bixbyite In2O3 (Ia-3), Zn on In's site next to Zn on In's site by DFT-HSE06 (remark: the host may rearrange around Zn_In–Zn_In(+1); the host may rearrange around Zn_In(+1)) -> binding energy (positive if they attract) (Zn_In(0) + Zn_In(+1) → Zn_In–Zn_In(+1)) 1.45 eV
PtPd2NiGe2 (P-4m2) by DFT-PBEsol -> elastic constant C33 331.3 GPa, elastic constant C44 33.32 GPa, Drude plasma energy (mean over directions) 2.898 eV, Drude plasma energy (in the basal plane) 3.047 eV, Drude plasma energy (along c) 2.574 eV, resistivity times mean free path, ρλ (mean over directions) 32.54 10⁻¹⁶ Ω m²
rhombohedral Ba₂Pd₂Au₁₅ (R3̄m) by DFT-r2SCAN -> unscreened plasma energy of free electrons 4.59 eV, least unscreened plasma energy over polarisations 4.21 eV, plasmonic quality −ε1/ε2 at 633 nm 0.42, sunlight absorbed by an opaque piece 37 %, daylight through a 10 nm film 33 %, width of hyperbolic range 0.00 eV
LaSc3 (P-6m2) by DFT-r2SCAN -> unscreened plasma energy of free electrons 2.62 eV, least unscreened plasma energy over polarisations 1.25 eV, lowest plasmon 11.87 eV, plasmonic quality −ε1/ε2 at 633 nm 0.45, sunlight absorbed by an opaque piece 36 %, daylight through a 10 nm film 23 %
triclinic Sm₂Mo₄O₁₅ (P1̄) by DFT-r2SCAN -> volume 15.4 Å³/atom; vs measured: volume 15.40 Å³/atom (diffraction)
RbCuPdSe5 (P21/m), holes by r2SCAN + SOC (remark: The undoped crystal's own electrons and holes change the coefficient by 10 μV/K or more up to 10¹⁸ per cm³ at 900 K, and the second set's often at heavier doping and lower temperature too. Those values hang on the gap, and on giving electrons and holes the same relaxation time. r2SCAN usually makes a gap too narrow. HSE06 gives these bands a gap of 1.75 eV) -> Seebeck coefficient at 300 K (doping 1e+18 per cm³) 625 μV/K, Seebeck coefficient at 300 K (doping 1e+19 per cm³) 428 μV/K, Seebeck coefficient at 300 K (doping 1e+20 per cm³) 240 μV/K, Seebeck coefficient at 300 K (doping 1e+21 per cm³) 83 μV/K
hexagonal UCoGa (P6̄2m) by DFT-r2SCAN -> root-mean-square Fermi velocity 2.49 10⁵ m/s, plasma frequency along a 2.13 eV, plasma frequency along b 2.13 eV, plasma frequency along c 3.22 eV
orthorhombic NaCuUTe₃ (Cmcm) by r2SCAN+rVV10 -> quadrupole coupling size (Cu) 2.26 MHz, highest NQR line (Cu) 1.17 MHz
Au3Al (P4/mmm) by DFT-r2SCAN -> volume 16.8 Å³/atom
CsSbO(OH)4 (P-1) by DFT-r2SCAN -> electron Frohlich coupling 3.23, electron polaron binding 132 meV, electron polaron mass 0.98 m_e, hole Frohlich coupling 16.8, mean longitudinal polar phonon 39 meV
Rb2AuI5 (I4mm) by r2SCAN+rVV10 -> electron mass (in the ab plane) 0.17 m_e, electron mass (along c) 9.6 m_e
orthorhombic LiSr₂Ge₃ (Fmmm) by DFT-r2SCAN -> absorption of a small sphere in water (400 to 700 nm) 11 μm²/μm³, absorption of a small sphere in water (700 to 1350 nm) 5.0 μm²/μm³